DFT results

hafnium orthosilicate in I41/amd, tetragonal
functional: the RPA on the volume (on r2SCAN's orbitals)
volume by the RPA: 10.72 Å³ per atom
observed: volume 10.73 Å³/atom (diffraction)

BaAu5 intermetallic in P6/mmm, hexagonal
functional: the RPA on the volume (on r2SCAN's orbitals)
volume by the RPA: 21.79 Å³ per atom
observed: volume 21.23 Å³/atom (diffraction)

Th3AsN3 in R-3
functional: the RPA on the volume (on r2SCAN's orbitals)
volume by the RPA: 21.71 Å³ per atom

Tl2BaTe2 in P-3m1
functional: the RPA on the volume (on r2SCAN's orbitals)
volume by the RPA: 40.34 Å³ per atom